First-principles data

* gallium orthoarsenate (I-4), wavelength: 1064: at 1064 nm, r2SCAN carried to HSE06's gap by Miller's rule effective nonlinear coefficient d_eff at 1064 nm in the optimum phase-matching direction 0.00 pm/V, phase-matched second-harmonic figure of merit d_eff²/n³ at a fundamental wavelength of 1064 nm 0.00 pm²/V², powder d_eff (λ = 1064 nm) 1.20 pm/V, maximum second-order NLO coefficient d with the second harmonic co-polarized with the 1064 nm pump 1.64 pm/V
* B2 ruthenium aluminide: GGA-PBEsol elastic stiffness c44 137.1 GPa, Poisson's ratio ν_H in the Hill approximation 0.278, aggregate compressional wave velocity V_P 6.822 km s⁻¹, v_t (polycrystal) 3.786 km s⁻¹, θ_D from the mean sound velocity 531.5 K; vs measured: Poisson's ratio = 0.28 (polycrystal, experimental column of Table 8)
* rock salt scandium monosulfide (Fm-3m): GGA-PBEsol elastic stiffness c44 35.71 GPa, Poisson's ratio ν_H in the Hill approximation 0.271, aggregate compressional wave velocity V_P 7.140 km s⁻¹, v_t (polycrystal) 4.001 km s⁻¹, θ_D from the mean sound velocity 514.7 K
* CuRu3Al2 (P-3m1): GGA-PBEsol elastic stiffness c33 447.3 GPa, elastic stiffness c44 90.76 GPa, unscreened plasma energy averaged over polarisation directions 4.687 eV, ħω_p,ab 4.932 eV, ħω_p,c 4.152 eV, orientationally averaged ρλ figure of merit 7.716 10⁻¹⁶ Ω m²
* C49 titanium digermanide, compare: mixture: LDA against the same mixture formation energy with respect to competing phases (LDA) -45 meV/atom
* AcAuN (C2/m): r2SCAN+rVV10 density ρ 11.06 g/cm³, energy above the lowest-energy combination of other phases 108 meV/atom, cohesion energy 5.02 eV/atom
* β-lithium antimonide, pressure: 3 GPa: PBE+D3(BJ) V/N 15.1 Å3/atom; vs measured: Li3Sb (Fm-3m) at ambient pressure: volume = 17.75 Å³/atom (diffraction)
* LuHgSeBr (Cmcm): HSE06 hybrid DFT calculated energy band gap 1.39 eV
* TaNbGe (P3m1): r2SCAN meta-GGA elastic stiffness c13 142.3 GPa, elastic stiffness c33 273.2 GPa, elastic stiffness c44 78.59 GPa, unscreened plasma energy averaged over polarisation directions 4.503 eV, ħω_p,ab 4.604 eV, ħω_p,c 4.295 eV
* YZn5 (P6/mmm): r2SCAN+rVV10 density ρ 7.05 g/cm³, energy above the lowest-energy combination of other phases -5 meV/atom, cohesion energy 2.47 eV/atom, DOS at the Fermi level 0.29 per eV per atom
* rutile stannic oxide (P42/mnm), (001) plane strained biaxially by -2.4%: DFT-LDA electron effective mass m* 0.19 m₀; vs measured: unstrained SnO2 (P42/mnm): electron mass = 0.3 m_e (density-of-states)
* Ce2Os (I4/mmm): GGA-PBE formation enthalpy -0.12 eV/atom
* Cs2AgH (R-3m): r2SCAN+rVV10 density ρ 3.91 g/cm³, energy above the lowest-energy combination of other phases 141 meV/atom, cohesion energy 1.77 eV/atom
* cubic magnesium silicide: GGA-PBE density ρ 1.98 g/cm³, energy above the lowest-energy combination of other phases -49 meV/atom, cohesion energy 2.68 eV/atom; vs measured: density = 1.94 g/cm³ (cubic, 298 K)
* Ca2TiFeO6 (P4/mmm): GGA-PBE magnetic moment 0.27 μ_B/atom
* TiSiO4 (Cmmm), -1% biaxial strain in the (001) plane: r2SCAN meta-GGA ΔE vs. the undeformed cell 3.119 meV/atom, mean in-plane stress σ_∥ (positive = tensile) -5.026 GPa
* D019 MoCo3 (P63/mmc): GGA-PBE largest site-resolved magnetic moment 0.41 Bohr magnetons, μ_0M_s 0.24 T, absolute DOS spin polarization at E_F 31 %
* Er3Pd2ZnAl3 (P-62m): GGA-PBE density ρ 8.06 g/cm³, DOS at the Fermi level 0.48 per eV per atom
* CuAuI2 (Pccm): optB86b-vdW magnetic moment 0.00 μ_B/atom
* CsRbSi2 (C2/c): r2SCAN meta-GGA magnetic moment 0.00 μ_B/atom
* InGaAl2N4 (P-42m), neutral Al-on-In antisite (Al_In), 32-atom supercell, elemental reference states: r2SCAN meta-GGA E_form -3.30 eV
* InAuAgSb (P3m1): PW91 formation enthalpy -0.10 eV/atom
* bismuth indate (Pnma): DD-r2SCANH with spin-orbit coupling calculated energy band gap 3.89 eV
* Sc3Zr2Ru2Al3 (P4/mmm), without spin polarization: r2SCAN meta-GGA V/N 18.3 Å3/atom
* manganese gallium selenide (I-4): r2SCAN meta-GGA calculated energy band gap 2.02 eV; vs measured: band gap = 2.67 eV (defective chalcopyrite, single crystal, 0 K, temperature-dependent optical absorption)
* radium fluoride (Fm-3m): r2SCAN0 V/N 21.5 Å3/atom; vs measured: volume = 21.52 Å³/atom (diffraction)
* ZnCdS2 (P-4m2): GGA-PBEsol density ρ 4.592 g/cm³, mean nearest-neighbor separation 2.382 angstrom, average bond length from Zn to its 4 closest atoms 2.340 angstrom, average bond length from Cd to its 4 closest atoms 2.510 angstrom
* Sc2Co17 (R-3m): GGA-PBE largest site-resolved magnetic moment 1.73 Bohr magnetons, μ_0M_s 1.29 T, absolute DOS spin polarization at E_F 70 %, min(E_non-FM) − E_FM 213 meV per magnetic atom
* zinc blende indium(III) nitride, (001) plane strained biaxially by -2.4%: PET-MAD-S 1.6 (machine-learned potential) lowest optical phonon frequency at Γ (imaginary shown as negative) 459.9 cm-1
* AgAl (P63/mmc): r2SCAN meta-GGA DOS near E_F (about ±0.2 eV) 0.310 states/eV per atom, average band velocity magnitude at E_F 8.578 10⁵ m/s, Hill shear modulus 33.27 GPa, Young's modulus (Voigt–Reuss–Hill average) 90.05 GPa, elastic stiffness c11 139.5 GPa, elastic stiffness c12 93.11 GPa
* orthorhombic GeS (Pnma), sheet, 4 layers: rev-vdW-DF2 cleavage energy 0.54 J/m2
* Sc2BiSbSe4Te2 (Cm), isolated sheet, 2L: PBE+D3(BJ) cleavage energy 0.71 J/m2